Calculated properties

Within SOGGA, a Ga-on-Ge substitution (site 3 of 3) in La2Pt3AgGe4 (lanthanum platinum silver germanide) (C222) (1 out of 12) is found to have a density of states within about 0.4 eV of the Fermi energy of 0.483 states/eV per atom. Within r2SCAN with HSE06 band edges, an O-on-As substitution in CaZn2As2 (calcium zinc arsenide) (P-3m1) (in the growth environment that most promotes this defect) is found to have a midgap formation energy of 2.04 eV. Within DFT (r2SCAN), intermetallic Mg5In2Ga2 (Cmce) is found to have an imaginary part of the interband dielectric function at 3 eV of 8.0 and an imaginary part of the interband dielectric function at 5 eV of 2.1. Within PBE0, Be on B's site next to a vacancy of N in BN (F-43m) (remark: Be_B–v_N(-2) has rearranged away from the named sites; v_N can rearrange into a lower defect) is found to have a binding energy of the complex ((Be_B-Vac_N)⁻² from Be_B⁻¹ + Vac_N⁻¹, energy released on pairing) of 0.14 eV. Within r2SCAN+D3(BJ), a 2D sheet of PtNb2S6 (platinum niobium sulfide) (C2/m) (number of layers: 2) is found to have an energy of cleavage of 0.47 J/m². KWSbO6 (Ima2) was studied in G0W0 with spin-orbit coupling, where its computed E_gap equals 5.04 eV. Within r2SCAN+rVV10, In (101)/BeO (11−20) (remark: this method failed a lab check: a work of adhesion's change between two substrates) is found to have a work of separation (WoS) of 0.34 J/m², a min(W_sep, 2γ_metal) of 0.34 J/m² and a θc of 110 °. The (021) surface of brookite TiO2 (Pbca) (ending in 2 O over Ti2O) was studied in DFT (r2SCAN), where its height of occupied surface states above the valence-band maximum (VBM) equals 0.18 eV and its half the trace of the surface stress tensor (tensile positive) equals -0.2 N/m. Within hybrid DFT (HSE06), C migration by the vacancy mechanism in Si (Fd-3m) (diamond-cubic, on Si's site, paired with a vacancy of Si, charge 0, unpaired electrons: 2) (remark: If the spin changes on the way, to 0 unpaired electrons, the barrier in r2SCAN could be as low as 2.46 eV; If the spin changes on the way, to 0 unpaired electrons, the barrier in HSE06 could be as low as 2.37 eV) is found to have a 3D migration barrier of 2.51 eV. Within MS2, γ-iron disilicide (biaxial ε∥ = +1.2%, (001) plane) is found to have an average volume per atom of 12.9 Å^3/atom. In the lab, unstrained FeSi2 (P4/mmm) shows a volume of 12.88 Å³/atom (diffraction). Within r2SCAN+rVV10, Sb4O5Br2(100) (P2_1/c) is found to have a surface ionization potential of 6.83 eV. Within DFT (r2SCAN), intermetallic Eu3Ag2In9 (Immm) is found to have a proportion of the positive part of the thermal expansion coefficient α at 300 K cancelled by phonons with Grüneisen parameter γ < 0, from the r2SCAN functional of 0.00 %, a mean linear thermal expansion coefficient at 300 K within the full quasi-harmonic approximation (r2SCAN) of 25.0 10⁻⁶/K and a Young's modulus × (r2SCAN average linear CTE at 300 K)² of 33.3 J/(m³ K²). Within DFT (r2SCAN), intermetallic Pa4Al3 (P6/mmm) is found to have a minimum anti-site pair energy of 1.59 eV. CsRb2RhO4 (cesium rubidium rhodium oxide) (I-4m2) was studied in WC, where its density of states within about 0.2 eV of the Fermi energy equals 0.561 states/eV per atom, its spin polarization near EF equals 99.16 % and its largest local magnetic moment (spin contribution) equals 0.895 μB. Within hybrid DFT (HSE06), the (100) surface of Ba2HfSnO6 (Fm-3m) (ending in Ba2O2 over HfSnO4, from the bulk band edges) is found to have a surface electron affinity of -1.07 eV. YNiPdIn (F-43m) was studied in DFT (r2SCAN), where its average net Bader charge per Y atom equals 1.66 e, its average net Bader charge per Ni atom equals -0.69 e, its average net Bader charge per Pd atom equals -1.05 e and its average net Bader charge per In atom equals 0.08 e. Within hybrid DFT (HSE06), Ta4GaSiN2 (P-6m2) (lattice parameters set to V4GaSiN2 values) is found to have a density of states within about 0.2 eV of the Fermi energy of 0.355 states/eV per atom. a-Sb20Ge6Te63Se11 was studied in r2SCAN with HSE06's shift (remark: a learned potential made the glass; this method failed a lab check: Tauc gap, between like materials), where its computed Tauc optical gap equals 0.629 eV. intermetallic Sc3CoAg (Fmmm) was studied in DFT (r2SCAN), where its formation energy equals -0.18 eV/atom. Within DFT (r2SCAN), the (010) surface of La2Ir3Ge5 (Ibam) (ending in Ge over Ir) is found to have a vacuum work function of 3.84 eV. Within DFT (r2SCAN), a pair made of a Hf vacancy defect and a Ti-on-Hf substitution in ferroelectric orthorhombic hafnium dioxide (remark: Ti_Hf–v_Hf(+2) can rearrange into a lower defect; the host may rearrange around Ti_Hf–v_Hf(+2); Ti_Hf–v_Hf can rearrange into a lower defect) is found to have a metastable (+2/+1) charge transition level above the VBM of 0.09 eV. FeSc2VO6 (iron scandium vanadium oxide) (P1) was studied in hybrid DFT (HSE06), where its largest sphere-integrated Fe moment magnitude equals 3.38 μB and its largest sphere-integrated V moment magnitude equals 0.75 μB. Within PET-OMat-S (machine-learned potential), SrCo4P3 (P4/mmm) (remark: without LO-TO splitting) is found to have a highest phonon wavenumber at q = 0 (without LO–TO splitting) of 402 cm⁻¹. Within DFT (r2SCAN), intermetallic BaAg2In2(201) (Pnma) is found to have an E_surf of 0.71 J/m².